First-principles data

ZnIrMg2Sr (P4/mmm, tetragonal) | r²SCAN | modulus of rigidity: 17.3 GPa | tensile modulus: 47.3 GPa | ν: 0.37 | mass density: 5.36 g/cc | modulus of hydrostatic compression: 59.2 GPa | elastic anisotropy (universal index): 18
ZnTe (F-43m), +0.8% uniaxial strain along [111] | LDA | V/N: 27.8 A^3/atom [lab value: unstrained ZnTe (F-43m): volume = 28.22 Å³/atom (diffraction)]
USr2Rb3Te6 (C2/m, monoclinic) | r²SCAN+rVV10 | Vzz at the Sr nucleus: 1.24 ×10²¹ V/m² | Sr quadrupolar asymmetry parameter ηQ: 0.24 | Sr quadrupolar coupling constant CQ (absolute value): 9.13 MHz | frequency of the uppermost Sr NQR line: 1.51 MHz
Zn7MgO8 (P3m1, trigonal) | r²SCAN + SOC | relaxation-time-normalized electrical conductivity of the undoped crystal at 900 K: 0.00069 ×10¹⁸ per Ω m s
Ba2Cu3F12 (P-1) | r²SCAN | Cu–F nearest-neighbor distance: 1.86 Å | Ba–F nearest-neighbor distance: 2.70 Å
YTa2N4 (Cmcm) | r²SCAN | mass density: 10.30 g/cc | signed distance to the hull of all other phases (positive above): -85 meV/atom | cohesive energy: 7.14 eV/atom | DOS at the Fermi level: 0.16 per eV per atom
junction between InAs and In0.75Al0.25As0.875Sb0.125 grown on GaSb(001) | HSE06 + SOC | band offset CBM(second layer) − CBM(first layer): 0.313 eV | band offset VBM(first layer) − VBM(second layer): -0.058 eV | computed Eg(first layer): 0.263 eV | computed Eg(second layer): 0.517 eV
CrLiRbO4 (P31c, trigonal) | r²SCAN | vibrational frequency with the highest IR intensity: 919 cm^-1 | integrated intensity of the strongest infrared absorption band: 974 km/mol | total intensity of the IR-active modes: 3351 km/mol | wavenumber of the highest-lying longitudinal polar phonon: 993 cm^-1
ReLiBr6 (C2/m, monoclinic) | r²SCAN+rVV10 | average Bader volume per Li atom: 3.8 Å^3 | average Bader volume per Re atom: 14.2 Å^3 | average Bader volume per Br atom: 33.1 Å^3
USiAsO (Pmmn, orthorhombic) | r²SCAN | average Bader volume per U atom: 18.1 Å^3 | average Bader volume per Si atom: 19.3 Å^3 | average Bader volume per As atom: 25.0 Å^3 | average Bader volume per O atom: 10.8 Å^3
FeSi2(101) slab (Pnma, orthorhombic), without spin polarization | r²SCAN | surface formation energy: 1.98 J/m2
InAlRh2 (R-3m, rhombohedral), superlattice period 4 + 4 | MACE-MPA-0 (machine-learned potential) | V/N: 15.3 A^3/atom